Calculated properties

cubic barium fluoride (Fm3̄m, No. 225)
functional: DFT-r2SCAN
remark: without LO-TO splitting
highest phonon wavenumber at q = 0 (without LO–TO splitting): 243 cm^-1
lab value: highest zone-centre phonon 240.9 cm⁻¹ (fluorite, single crystal, 300 K, Raman spectroscopy)

aluminum nitride (F4̄3m, No. 216)
functional: PET-OMAD-S (machine-learned potential)
remark: without LO-TO splitting
highest phonon wavenumber at q = 0 (without LO–TO splitting): 646 cm^-1
lab value: AlN (F-43m): highest zone-centre phonon 646 cm⁻¹ (film, infrared spectroscopic ellipsometry)

LiRaF₃ (Pm3̄m, No. 221)
functional: DFT-r2SCAN
remark: without LO-TO splitting
highest phonon wavenumber at q = 0 (without LO–TO splitting): 340 cm^-1

thallium tricyanomethanide (R3̄c, No. 167)
functional: DFT-r2SCAN
remark: without LO-TO splitting
highest phonon wavenumber at q = 0 (without LO–TO splitting): 2268 cm^-1

TiAgAl2 (I-4m2)
functional: EAM (force field)
remark: without LO-TO splitting
highest phonon wavenumber at q = 0 (without LO–TO splitting): 264 cm^-1

tetragonal rutile tin dioxide, -0.75% biaxial strain in the (001) plane
functional: DFT-PBEsol
remark: without LO-TO splitting
highest phonon wavenumber at q = 0 (without LO–TO splitting): 746 cm^-1
lab value: unstrained SnO2 (P42/mnm): highest zone-centre phonon 781 cm⁻¹ (Raman)

ZrTiN2 (P-6m2)
functional: DFT-r2SCAN
remark: without LO-TO splitting
highest phonon wavenumber at q = 0 (without LO–TO splitting): 665 cm^-1

hexagonal close-packed osmium
functional: DFT-r2SCAN
remark: without LO-TO splitting
highest phonon wavenumber at q = 0 (without LO–TO splitting): 219 cm^-1

hcp scandium (P6₃/mmc, No. 194), at 6 GPa
functional: DFT-PBEsol
remark: without LO-TO splitting
highest phonon wavenumber at q = 0 (without LO–TO splitting): 269 cm^-1
lab value: Sc (P63/mmc) at ambient pressure: highest zone-centre phonon 230.5 cm⁻¹ (inelastic neutron scattering)

Ta2NbCN2 (Amm2)
functional: DFT-r2SCAN
remark: without LO-TO splitting
highest phonon wavenumber at q = 0 (without LO–TO splitting): 763 cm^-1

In2NAs (P-4m2)
functional: MACE-MPA-0 (machine-learned potential)
remark: without LO-TO splitting
highest phonon wavenumber at q = 0 (without LO–TO splitting): 384 cm^-1

CsNbMoO₆ (P4₁, No. 76)
functional: DFT-r2SCAN
remark: without LO-TO splitting
highest phonon wavenumber at q = 0 (without LO–TO splitting): 925 cm^-1